Compound & Space group & Theory & Remark & K/μ & Longitudinal sound velocity [km/s] & Transverse sound velocity [km/s] & Debye velocity [km/s] & Debye temperature θ$_{D}$ [K] & Lower limit of lattice thermal conductivity [W m-1 K-1] & experimental value \\
\hline
Fe$_{2}$CrMgB$_{4}$ & #47 & r2SCAN & metallic, and in good metals electrons carry most of the heat & 1.20 & 8.09 & 5.08 & 5.60 & 798 & 2.3 & - \\
Y$_{2}$SrTe$_{4}$ & #10 & r2SCAN+rVV10 & - & 1.55 & 3.56 & 2.10 & 2.32 & 209 & 0.39 & - \\
Mg5Ti13O30 & Cm & r2SCAN+U & - & 2.26 & 8.71 & 4.59 & 5.13 & 678 & 2.0 & - \\
Zn$_{3}$Sr$_{4}$Si$_{5}$ & #187 & r2SCAN & metallic, and in good metals electrons carry most of the heat & 1.41 & 5.12 & 3.09 & 3.41 & 354 & 0.76 & - \\
Y5PdCu4 & P4/mmm & r2SCAN & metallic, and in good metals electrons carry most of the heat & 2.19 & 4.45 & 2.37 & 2.65 & 286 & 0.67 & - \\
Ta2Co3Rh3 & Pmmm & r2SCAN & metallic, and in good metals electrons carry most of the heat & 2.11 & 5.42 & 2.92 & 3.26 & 408 & 1.1 & - \\
Be$_{2}$Na$_{4}$K$_{2}$O$_{5}$ & #136 & r2SCAN & - & 3.07 & 5.83 & 2.78 & 3.12 & 391 & 1.1 & - \\
ordered Ga$_{0.125}$Al$_{0.875}$N & #8 & r2SCAN & - & 1.61 & 10.2 & 5.96 & 6.61 & 898 & 2.6 & - \\
ZnH$_{4}$C$_{4}$O$_{4}$ & #15 & r2SCAN & - & 1.99 & 3.39 & 1.86 & 2.07 & 283 & 0.83 & - \\
YSO$_{5}$H & #14 & r2SCAN & - & 1.72 & 5.75 & 3.29 & 3.65 & 488 & 1.4 & - \\
AlGa$_{2}$Ti$_{2}$ & #83 & r2SCAN & metallic, and in good metals electrons carry most of the heat & 1.44 & 6.41 & 3.85 & 4.26 & 508 & 1.3 & - \\
Cs3AsO4 & Pnma & r2SCAN & - & 2.42 & 3.16 & 1.63 & 1.83 & 190 & 0.44 & - \\
Al & #213 & r2SCAN & metallic, and in good metals electrons carry most of the heat & 3.94 & 6.30 & 2.74 & 3.10 & 363 & 1.0 & Al (Fm-3m): longitudinal speed of sound = 6300 m/s (mean value), transverse speed of sound = 3 km/s, mean speed of sound = 3.42 km/s (Debye average of CRC Handbook measured speeds); Al (fcc, Fm-3m): Debye temperature = 394 K \\
ScSr$_{2}$O$_{3}$Br & #129 & r2SCAN+rVV10 & - & 1.46 & 5.09 & 3.05 & 3.37 & 387 & 0.92 & - \\
ordered Hf$_{0.25}$Ti$_{0.75}$Ru & #47 & r2SCAN & metallic, and in good metals electrons carry most of the heat & 1.95 & 6.11 & 3.37 & 3.76 & 453 & 1.2 & - \\
SnIn$_{5}$Sr$_{5}$ & #187 & r2SCAN & metallic, and in good metals electrons carry most of the heat & 2.11 & 3.28 & 1.77 & 1.97 & 183 & 0.37 & - \\